DFT results

Q: What does a calculation of effective masses (r²SCAN on HSE06's structure, without spin-orbit coupling) give for tetragonal SrLaON [P4/mmm, No. 123]?
A: The energy separation between the VBM and the opposite-spin valence band edge is 0.00 eV and the r2SCAN mean effective mass m* of the heavier carrier type is 0.65 mₑ.

Q: What does r²SCAN+rVV10 give for monoclinic Cs3BiBr6 [P21/c, No. 14]?
A: The volumetric mass density is 4.22 g cm⁻³, the energy relative to competing phases is 45 meV/atom and the crystal binding energy relative to isolated atoms is 2.96 eV per atom.

Q: What does a calculation of masses (PBEsol's bands fitted to HSE06's, with spin-orbit coupling) give for defect chalcopyrite CdIn2Te4 [I-4] (carriers: electrons)?
A: The minimum vertical separation between the two lowest conduction bands near the CBM (HSE06) is 0.63 eV.

Task: estimate the DFT (PBEsol) result for cubic Rb2Se.
Answer: static dielectric constant κ 6.2

Q: What does r2SCAN meta-GGA give for hexagonal NbP [P-6m2, No. 187]?
A: The lowest zone-centre optic mode frequency (negative when imaginary) is 312.5 cm-1.

Q: What does r2SCAN meta-GGA give for orthorhombic CeNiGe [Pnma, No. 62]?
A: The ΔE_f is -0.75 eV per atom.

Q: What does HSE06 hybrid DFT give for orthorhombic Cs3PdSb [Cmcm, No. 63]?
A: The calculated direct gap E_g^dir is 0.22 eV.

Q: What does r2SCAN meta-GGA give for rhombohedral RbGdS2 [R-3m, No. 166]?
A: The volumetric mass density is 4.54 g cm⁻³, the energy relative to competing phases is -193 meV/atom and the crystal binding energy relative to isolated atoms is 4.79 eV per atom.

Q: What does r²SCAN+U give for monoclinic NiRhF4 [C2/m, No. 12]?
A: The mean atomic volume is 12.3 Å^3/atom.

Q: What does PW91 give for the (11-20) surface plane of trigonal Cd2HgS2Te [P3m1, No. 156] (6.4 Å thick)?
A: The calculated minimum vertical band gap is 1.352 eV.

Task: estimate the DFT (PBEsol) result for tetragonal Si2GeC [P-4m2, No. 115].
Answer: mean atomic volume 14.9 Å^3/atom

Task: estimate the r2SCAN meta-GGA result for hexagonal BaPd5 [P6/mmm, No. 191].
Answer: magnetic moment per atom 0.00 Bohr magnetons per atom

Experimentally, bulk ZnSnSb2 (chalcopyrite, I-42d) has a band gap of 0.4 eV.
Q: What does HSE06 hybrid DFT give for the (110) surface plane of tetragonal ZnSnSb2 [I-42d, No. 122] (8.9 Å thick)?
A: The calculated bandgap energy is 0.59 eV.

Task: estimate the r2SCAN meta-GGA result for TaMo2 [I4/mmm].
Answer: density of electronic states g(E) within roughly 0.2 eV on either side of the Fermi level 0.403 states/eV per atom, average Fermi velocity 8.135 10⁵ m/s, orientationally averaged unscreened plasma frequency 6.947 eV, bare in-plane plasma frequency ω_p,ab 7.181 eV, ħω_p,c 6.454 eV and ⟨ρλ⟩ (orientational average) 9.273 10⁻¹⁶ Ω m²

Q: What does SevenNet-l3i5 (machine-learned potential) give for neutral interstitial H in tetragonal LaPb3 [P4/mmm, No. 123] ((001) biaxial strain ε = +1%, 32-atom cell, La-rich limit) (remark: doubtful)?
A: The formation energy E_f is 0.24 eV.

Q: What does r²SCAN+rVV10 give for rhombohedral Rb3I2 [R-3m, No. 166]?
A: The ΔE_f is -1.33 eV per atom.

Q: What does PET-OMat, quasi-harmonic to first order (on a structure that the potential relaxed and DFT didn't) give for tetragonal MgNi4O5 [I4/m, No. 87]?
A: The MLIP-predicted CLTE at T = 300 K, averaged over the three axes is 10.1 10⁻⁶/K, the linear thermal expansivity α averaged over 300–1000 K with a machine-learned force field is 11.7 10⁻⁶/K, the MLIP-predicted coefficient of thermal expansion α_a at 300 K is 9.7 10⁻⁶/K, the coefficient of thermal expansion in the b direction at 300 K calculated with a machine learning interatomic potential is 9.7 10⁻⁶/K and the axial thermal expansivity (1/c)(dc/dT) at 300 K from an ML potential is 10.9 10⁻⁶/K.

Q: What does DFT (PBEsol) give for trigonal Pt2Ga3 [P-3m1, No. 164] (with the lattice vectors of Ni2Ga3)?
A: The intrinsic resistivity at 300 K is 8.1 μΩ cm.

Task: estimate the r²SCAN+rVV10 result for tetragonal PbTiO3 [P4mm].
Answer: calculated bandgap energy 2.04 eV

Q: What does r²SCAN+rVV10 give for chalcopyrite-type NaPN2?
A: The ΔE_f is -0.86 eV per atom.

Task: estimate the a learned potential, quasi-harmonic to first order, on a structure that the potential relaxed and DFT didn't result for TiP2 [Pnma].
Answer: MLIP-predicted CLTE at T = 300 K, averaged over the three axes 9.9 10⁻⁶/K, linear thermal expansivity α averaged over 300–1000 K with a machine-learned force field 11.0 10⁻⁶/K, Grüneisen γ (300 K, ML potential) 1.58, MLIP-predicted isochoric thermal pressure coefficient at 300 K 3.96 MPa/K, MLIP-predicted coefficient of thermal expansion α_a at 300 K 10.0 10⁻⁶/K and coefficient of thermal expansion in the b direction at 300 K calculated with a machine learning interatomic potential 10.1 10⁻⁶/K

Task: estimate the DFT (PBE) result for cubic ReO3 ((001) in-plane biaxial strain of +2.4%, no out-of-plane cell relaxation).
Answer: average Fermi velocity 8.295 10⁵ m/s, strain-induced change in total energy 30.67 meV/atom and mean in-plane stress σ_∥ (positive = tensile) 14.17 GPa

Experimentally, ZrAg (P4/nmm) has a volume of 19.85 Å³/atom (diffraction).
Task: estimate the r2SCAN meta-GGA result for B11 ZrAg [P4/nmm].
Answer: mean atomic volume 20.0 Å^3/atom

Q: What does r2SCAN meta-GGA give for monoclinic Li2O3(O2) [Cm, No. 8] (remark: the magnetic order is undecided)?
A: The largest atomic magnetic moment is 0.43 Bohr magnetons, the saturation magnetization is 0.34 T, the spin polarization ratio at the Fermi energy (absolute value) is 100 % and the ferromagnetic stabilization energy relative to the lowest competing magnetic order is 2 meV per magnetic atom.